r²SCAN+U predicts that Cs₃NiO₆ (space group No. 2) (remark: the magnetic order is undecided) has a largest atomic moment of 0.81 μB, a magnetisation of 0.00 T and a lead of parallel spins over the best other order of 0.0 meV per magnetic atom.
DFT-r2SCAN gives BMnW (space group No. 62) a largest atomic moment of 1.92 μB, a magnetisation of 0.70 T, a size of the spin polarisation at Fermi level of 12 % and a lead of parallel spins over the best other order of 64 meV per magnetic atom.
DFT-r2SCAN gives Gd2CuMnO6 (space group P21/c) a largest atomic moment of 6.86 μB and a magnetisation of 0.00 T.
r²SCAN+rVV10 predicts that Ge₅Mg₈Mn₂ (space group No. 87) has a largest atomic moment of 4.11 μB, a magnetisation of 0.00 T and a lead of parallel spins over the best other order of -180 meV per magnetic atom.
DFT-r2SCAN predicts that MnAs (space group P4/nmm) has a largest atomic moment of 3.63 μB, a magnetisation of 0.00 T, a size of the spin polarisation at Fermi level of 0.0 % and a lead of parallel spins over the best other order of -98.9 meV per magnetic atom. Measurements on MnAs (NiAs type, P63/mmc) find an ordered moment of 3.4 μB (for Mn). Measurements on MnAs (P63/mmc) find a saturation magnetisation of 0.842 T (298 K).
DFT-r2SCAN predicts that Ti3Fe5Si2 (space group P4/mbm) (remark: the magnetic order is undecided) has a largest atomic moment of 1.85 μB, a magnetisation of 0.33 T, a size of the spin polarisation at Fermi level of 51 % and a lead of parallel spins over the best other order of 0.0 meV per magnetic atom.
r²SCAN+U predicts that Ac₂CoO₆Ti (space group No. 12) has a largest atomic moment of 2.60 μB, a magnetisation of 0.00 T and a lead of parallel spins over the best other order of -5 meV per magnetic atom.
DFT-r2SCAN predicts that MnO₆Sr₂Tc (space group No. 225) has a largest atomic moment of 2.34 μB, a magnetisation of 0.01 T and a size of the spin polarisation at Fermi level of 40 %.
r²SCAN+U predicts that hexagonal FeInO₃ has a largest atomic moment of 3.84 μB, a magnetisation of 0.00 T and a lead of parallel spins over the best other order of -189 meV per magnetic atom.
r²SCAN+U gives Mn₂NaO₄ (space group No. 10) (remark: the magnetic order is undecided) a largest atomic moment of 3.37 μB, a magnetisation of 0.95 T and a lead of parallel spins over the best other order of 0.0 meV per magnetic atom.
DFT-r2SCAN gives As₂CuFeNa₂ (space group No. 115) a largest atomic moment of 3.19 μB, a magnetisation of 0.00 T and a lead of parallel spins over the best other order of -297 meV per magnetic atom.
DFT-PBE predicts that Cr₂GePt₄ (space group No. 139) has a largest atomic moment of 2.52 μB, a magnetisation of 0.00 T, a size of the spin polarisation at Fermi level of 0.0 % and a lead of parallel spins over the best other order of -392 meV per magnetic atom.
r²SCAN+U gives trivanadium heptoxide (space group No. 176) (remark: the magnetic order is undecided) a largest atomic moment of 0.28 μB, a magnetisation of 0.08 T, a size of the spin polarisation at Fermi level of 100 % and a lead of parallel spins over the best other order of 1 meV per magnetic atom.
r²SCAN+U+rVV10 gives Cl₃CrRb (space group No. 15) a largest atomic moment of 3.41 μB, a magnetisation of 0.00 T and a lead of parallel spins over the best other order of -39 meV per magnetic atom.
DFT-r2SCAN predicts that Rb3Au2 (space group P4/mbm) has a largest atomic moment of 0.04 μB, a magnetisation of 0.02 T, a size of the spin polarisation at Fermi level of 16 % and a lead of parallel spins over the best other order of 16 meV per magnetic atom.
r²SCAN+U+rVV10 gives Cl₆Cs₂LiMo (space group No. 44) a largest atomic moment of 2.05 μB, a magnetisation of 0.00 T and a lead of parallel spins over the best other order of -58 meV per magnetic atom.
DFT-r2SCAN gives Cs2KOsO6 (space group Imm2) a largest atomic moment of 0.50 μB and a magnetisation of 0.06 T.
DFT-PBE predicts that Cr₂Te₆W (space group No. 11) has a largest atomic moment of 2.56 μB, a magnetisation of 0.00 T, a size of the spin polarisation at Fermi level of 0.0 % and a lead of parallel spins over the best other order of -83 meV per magnetic atom.
DFT-r2SCAN gives CoGeMg (space group No. 129) (remark: the magnetic order is undecided) a largest atomic moment of 0.37 μB, a magnetisation of 0.00 T, a size of the spin polarisation at Fermi level of 0.0 % and a lead of parallel spins over the best other order of -1 meV per magnetic atom.
DFT-r2SCAN predicts that LaRhSb (space group No. 216) (remark: the magnetic order is undecided) has a largest atomic moment of 0.25 μB, a magnetisation of 0.08 T, a size of the spin polarisation at Fermi level of 37 % and a lead of parallel spins over the best other order of 3 meV per magnetic atom.
r²SCAN+U predicts that Mn3Fe2O2F8 (space group Pbcn) has a largest atomic moment of 4.23 μB, a magnetisation of 0.00 T and a lead of parallel spins over the best other order of -108 meV per magnetic atom.
DFT-r2SCAN gives half-Heusler BiGdPt a largest atomic moment of 7.06 μB, a magnetisation of 0.00 T, a size of the spin polarisation at Fermi level of 0.0 % and a lead of parallel spins over the best other order of -8 meV per magnetic atom. In the lab, it shows an ordered moment of 7.6 μB (half-Heusler (MgAgAs type), for Gd, 0 K, neutron powder diffraction) and a saturation moment per atom of 2.167 μB (single crystal, in a saturating field, 1.4 K, high-field magnetisation).
DFT-r2SCAN predicts that NaO₄Ti₂ (space group No. 74) (remark: the magnetic order is undecided) has a largest atomic moment of 0.30 μB, a magnetisation of 0.11 T, a size of the spin polarisation at Fermi level of 23 % and a lead of parallel spins over the best other order of 1 meV per magnetic atom.
r²SCAN+U gives CoO₆Sr₂Tc (space group No. 2) a largest atomic moment of 2.62 μB, a magnetisation of 0.00 T and a lead of parallel spins over the best other order of -6 meV per magnetic atom.
r²SCAN+U gives γ-iron oxyhydroxide (space group No. 36) a largest atomic moment of 3.97 μB, a magnetisation of 0.00 T and a lead of parallel spins over the best other order of -102 meV per magnetic atom. In the lab, FeO(OH) (α (goethite), Pnma) shows an ordered moment of 4 μB (for Fe). In the lab, FeO(OH) (goethite, Pnma) shows a saturation magnetisation of 0.0025 T (weak parasitic ferromagnetism, approximate).
r²SCAN+U+rVV10 gives α-O₄Sr₂V (space group No. 139) a largest atomic moment of 0.76 μB and a magnetisation of 0.00 T.
DFT-PBE gives CoF₆LiPd (space group No. 163) a largest atomic moment of 1.23 μB, a magnetisation of 0.00 T and a lead of parallel spins over the best other order of -74 meV per magnetic atom.
DFT-PBE predicts that As₂Co₂FeMn (space group No. 11) has a largest atomic moment of 3.02 μB, a magnetisation of 0.83 T, a size of the spin polarisation at Fermi level of 40 % and a lead of parallel spins over the best other order of 72 meV per magnetic atom.
DFT-r2SCAN gives Ni3Cm4O9 (space group C2/m) a largest atomic moment of 6.34 μB, a magnetisation of 0.00 T and a lead of parallel spins over the best other order of -38 meV per magnetic atom.
DFT-r2SCAN gives AsFe₂NNa (space group No. 63) a largest atomic moment of 2.44 μB, a magnetisation of 0.00 T, a size of the spin polarisation at Fermi level of 0.0 % and a lead of parallel spins over the best other order of -386 meV per magnetic atom.
DFT-r2SCAN predicts that B₂CoFe₃ (space group No. 63) has a largest atomic moment of 2.54 μB, a magnetisation of 1.77 T, a size of the spin polarisation at Fermi level of 33 % and a lead of parallel spins over the best other order of 127.1 meV per magnetic atom.
DFT-r2SCAN gives Ir₂NiSi (space group No. 140) a largest atomic moment of 0.40 μB, a magnetisation of 0.12 T, a size of the spin polarisation at Fermi level of 16 % and a lead of parallel spins over the best other order of 6 meV per magnetic atom.